{"compound": "monoclinic Ta₂RuCN₂", "space_group": "Pm, No. 6", "method": "r2SCAN meta-GGA", "mean distance from the Ru site to its 6 nearest neighbours [Å]": 2.219}
{"compound": "tetragonal BSi₂As", "space_group": "I-42d, No. 122", "system": "P = 1.5 GPa", "method": "r2SCAN meta-GGA", "lowest optical phonon at the zone centre (negative if imaginary) [cm⁻¹]": 157.8}
{"compound": "triclinic KFeHBP₂O₉", "space_group": "P-1, No. 2", "method": "r2SCAN+U shifted to the HSE06 gap", "refractive index at 589 nm (at 42° from c)": 1.66, "refractive index at 589 nm (at 45° from b)": 1.69, "refractive index at 589 nm (at 12° from a)": 1.71}
{"compound": "monoclinic Sr₂Au₂In", "space_group": "C2/c, No. 15", "method": "r2SCAN meta-GGA", "energy of formation [eV per atom]": -0.75}
{"compound": "tetragonal Y₂NiN₂", "space_group": "I4/mmm, No. 139", "method": "r2SCAN meta-GGA", "energy of formation [eV per atom]": -1.48}
{"compound": "tetragonal MgCdIn₂Cl₆", "space_group": "P4mm, No. 99", "method": "r2SCAN+rVV10", "energy above hull [meV/atom]": 44, "cohesive energy [eV/atom]": 3.09, "density [g/cm³]": 3.71}
{"compound": "orthorhombic CuNiCrS₄", "space_group": "I222, No. 23", "method": "HSE06 hybrid DFT", "remark": "doubtful: it includes the strain energy of another functional's geometry", "energy of formation [eV per atom]": -0.25}
{"compound": "hexagonal Pd₃Au₃Zn₂", "space_group": "P-62m, No. 189", "method": "r2SCAN meta-GGA", "mean Bader basin volume (Pd) [Å³]": 15.9, "mean Bader basin volume (Au) [Å³]": 18.5, "mean Bader basin volume (Zn) [Å³]": 10.9}
{"compound": "monoclinic ZnSnSbP", "space_group": "Cc, No. 9", "method": "r2SCAN+rVV10", "lattice thermal conductivity in its best direction at 300 K by the Boltzmann equation in r2SCAN [W/(m K)]": 13.63}
{"compound": "Ga2Al3Sb2P3", "space_group": "Cm", "method": "PBEsol+D3(BJ)", "remark": "doubtful: it includes the strain energy of another functional's geometry", "energy of mixing from Ga2Al3Sb5 and Ga2Al3P5 in the Cm structure [meV/atom]": 22.14}
{"compound": "monoclinic Na₂SeS₄", "space_group": "P2₁/c, No. 14", "method": "HSE06+D3", "energy of formation [eV per atom]": -0.58}
{"compound": "ε-gallium selenide", "method": "r2SCAN with independent particles and HSE06's gap, at long wavelengths", "long-wave birefringence by independent particles": 0.005, "long-wave refractive index by independent particles": 2.72, "expt.": "size of the birefringence 0.34 (hexagonal, P-6m2, approximate), refractive index 2.993 (at 630 nm, in the basal plane, quoted from Abdullaev 1975)"}
{"compound": "rhombohedral Sc₃Pt₄", "space_group": "R-3, No. 148", "method": "r2SCAN meta-GGA", "states at the Fermi level per eV per atom of its element (Sc 3d)": 0.44, "states at the Fermi level per eV per atom of its element (Pt 5d)": 0.12}
{"compound": "monoclinic La₆Rh₂O", "space_group": "P2₁/c, No. 14", "method": "r2SCAN meta-GGA", "site moments (Rh) [μB]": 0.03}
{"compound": "tetragonal SrMg₂Ir₂", "space_group": "I4/mmm, No. 139", "method": "r2SCAN meta-GGA", "remark": "metallic, and in good metals electrons carry most of the heat", "bulk over shear modulus": 2.31, "longitudinal sound speed [km/s]": 3.95, "transverse sound speed [km/s]": 2.07, "mean sound speed [km/s]": 2.32, "Debye temperature [K]": 249, "minimum lattice thermal conductivity [W/(m K)]": 0.59}
{"compound": "monoclinic Ga₆P₃As₂Sb", "space_group": "Pm, No. 6", "method": "HSE06 hybrid DFT", "calculated widest gap near the Fermi level [eV]": 1.214, "calculated gap between filled and empty levels [eV]": 1.214}
{"compound": "hexagonal Y₃Mg₃Pt₂Cu", "space_group": "P-62m, No. 189", "method": "r2SCAN meta-GGA", "resistivity at 300 K (a) [μΩ cm]": 57, "resistivity at 300 K (c) [μΩ cm]": 21}
{"compound": "monoclinic Cu₂MgSiTeSe₃", "space_group": "Cm, No. 8", "method": "r2SCAN meta-GGA", "remark": "signs depend on the cell's orientation", "Pockels coefficient (r11) [pm/V]": -0.86, "Pockels coefficient (r33) [pm/V]": -0.86, "Pockels coefficient (r21) [pm/V]": -0.75, "Pockels coefficient (r62) [pm/V]": -0.74}
{"compound": "monoclinic CsPbVS₄", "space_group": "P2₁/m, No. 11", "method": "r2SCAN+rVV10", "hole mass (along b) [m_e]": 1.3, "hole mass (at 7° from the normal to the bc plane) [m_e]": 2.2, "hole mass (at 7° from c) [m_e]": 3.5}
{"compound": "Ni₃Sn₄ in contact with Si(001)", "method": "r2SCAN with HSE06 band edges", "remark": "this method failed its lab check", "electron barrier [eV]": 0.60, "hole barrier [eV]": 0.52}
{"compound": "monoclinic La₈RuZn₂", "space_group": "C2/m, No. 12", "method": "r2SCAN meta-GGA", "interband ε2 (3 eV)": 11, "interband ε2 (5 eV)": 4.9}
{"compound": "trigonal In₃Al₃N₅As", "space_group": "P3m1, No. 156", "method": "BEEF-vdW", "density of states within about 0.4 eV of the Fermi level [states/eV per atom]": 0.149}
{"compound": "SrCaBr2", "space_group": "R-3m", "system": "+3% uniaxial strain along [1-100]", "method": "vdW-DF2", "volume [Å³ per atom]": 43.5}
{"compound": "triclinic CrZrO₄", "space_group": "P1, No. 1", "method": "r2SCAN+U", "elastic constant (C45) [GPa]": 0.3, "elastic constant (C46) [GPa]": -0.1, "elastic constant (C56) [GPa]": -1.0}
{"compound": "rhombohedral ZnSe (zinc selenide)", "space_group": "R3m, No. 160", "method": "PBEsol+D3(BJ)", "calculated band gap [eV]": 1.12, "expt.": "ZnSe (F-43m): band gap 2.71 eV (298 K)"}
{"compound": "monoclinic NaUVO₆", "space_group": "P2₁/c, No. 14", "method": "HSE06 hybrid DFT", "calculated band gap [eV]": 3.85}
{"compound": "hexagonal TlCaP₃O₉", "space_group": "P-6c2, No. 188", "method": "r2SCAN meta-GGA", "energy of formation [eV per atom]": -2.46}
{"compound": "tetragonal Na₂H₄InO₄Br", "space_group": "P4/nmm, No. 129", "method": "HSE06 hybrid DFT", "calculated smallest direct gap [eV]": 4.784, "hole mass (harmonic mean over directions) [m_e]": 1.733}
{"compound": "LaCuMgS3", "space_group": "P21/m", "method": "r2SCAN meta-GGA", "energy of formation [eV per atom]": -1.66}
{"compound": "tetragonal YMg₄In₂", "space_group": "P4₂/mnm, No. 136", "method": "r2SCAN meta-GGA", "mean interband ε2 from 800 to 2500 nm": 41}
{"compound": "cubic Rh₇Ag", "space_group": "Fm-3m, No. 225", "system": "(001) in-plane biaxial strain of +1.2%", "method": "r2SCAN meta-GGA", "volume [Å³ per atom]": 14.3}
{"compound": "hexagonal LaPd₆As₄", "space_group": "P-6m2, No. 187", "method": "r2SCAN meta-GGA", "resistivity times mean free path along worst axis [×10⁻¹⁶ Ω m²]": 24.1}